DFT results

Ba1 Mn1 O6 U1 (P312); hybrid DFT (HSE06); calculated energy gap: 3.57 eV
Mo1 O4 Sc1 (Pbcn); hybrid DFT (HSE06); calculated energy gap: 1.33 eV
Al1 In2 P3 (C222₁); hybrid DFT (HSE06); calculated energy gap: 2.19 eV
As1 O8 Sc2 V1 (I4̄m2); DSH; calculated energy gap: 6.18 eV
AlB2-type TiB₂ (P6/mmm), -2.25% uniaxial strain along [11-20]; DFT (LDA); calculated energy gap: 0.00 eV [experiment: unstrained TiB2 (P6/mmm): band gap = 0 eV (a metal, no gap)]
antifluorite Be₂C; hybrid DFT (HSE06); calculated energy gap: 1.91 eV
Br6 Na1 O2 W2 (Imm2); hybrid DFT (HSE06); calculated energy gap: 0.00 eV
wurtzite CdS (P6₃mc); GW (G0W0@PBE); calculated energy gap: 2.04 eV [experiment: band gap = 2.4 eV (bulk)]
HfOSe (P213); DD-RSH-CAM with spin-orbit coupling; calculated energy gap: 3.37 eV
Cr3 Mg2 Sc1 Se8 (R3̄m); hybrid DFT (HSE06); calculated energy gap: 1.86 eV
Ir1 Na1 Te2 (P6₃/mmc); DSH; calculated energy gap: 1.10 eV
La3 O4 Sc1 Se4 (C2); DFT (LDA); calculated energy gap: 0.51 eV
Ga1 Li1 S2 (Amm2); PBE0; calculated energy gap: 1.93 eV [experiment: Ga1 Li1 S2 (Pna21): optical gap = 4.02 eV (at 80 K, from a Tauc plot of absorption, on a single crystal)]
orthorhombic SiS₂; HSEsol; calculated energy gap: 4.02 eV
Au1 La1 Se2 (C2/m), on the lattice of LaAuS2; hybrid DFT (HSE06); calculated energy gap: 1.99 eV
B1 Ga1 Hf1 Ti2 (P4/mmm); DFT-PBEsol; calculated energy gap: 0.00 eV
O6 Pd1 Sr2 U1 (C2/m); DFT (r2SCAN); calculated energy gap: 1.33 eV
Ge1 O3 Pb1 (R3̄); DFT (r2SCAN); calculated energy gap: 3.19 eV [experiment: Ge1 O3 Pb1 (phase not stated): optical gap = 3.94 eV (powder, nanostructure, flower-like microstructures of nanorods 100-300 nm wide, optical absorption edge)]
Br6 Cs1 In2 La1 (R3); HISS; calculated energy gap: 4.09 eV
La3Pt2Cu4 (C2/m); DFT (r2SCAN); calculated energy gap: 0.00 eV
Ag1 Br4 La1 (C2/m); hybrid DFT (HSE06); calculated energy gap: 3.44 eV
Cs2Hg3S4 (Ibam), on the r2SCAN+rVV10 structure; QSGW; calculated energy gap: 3.82 eV [experiment: band gap = 2.81 eV (direct)]
Cu1 La1 Si3 Sr1 (Fmmm); DFT (r2SCAN); calculated energy gap: 0.00 eV
Al1 Ga1 N2 (R3m); DD-r²SCANH; calculated energy gap: 4.62 eV
Cd2 La15 Rh5 (R3m); DFT (r2SCAN); calculated energy gap: 0.00 eV
Rb2LiTiF6 (Immm); r²SCAN+U; calculated energy gap: 1.95 eV
K1 P2 S6 Y1 (P1̄); DFT (r2SCAN); calculated energy gap: 2.88 eV
bazirite (BaZrSi₃O₉); hybrid DFT (HSE06); calculated energy gap: 6.52 eV
ZrAgAl2 (P4/mmm), on the lattice of ZrCuAl2; HISS; calculated energy gap: 0.00 eV
CaBiCr2O8 (F222); hybrid DFT (HSE06); calculated energy gap: 0.99 eV
Ga3Al4Sb7 (R3m); hybrid DFT (HSE06); calculated energy gap: 1.16 eV
Nb1 O5 V1 (P4/nmm); DFT (r2SCAN); calculated energy gap: 2.10 eV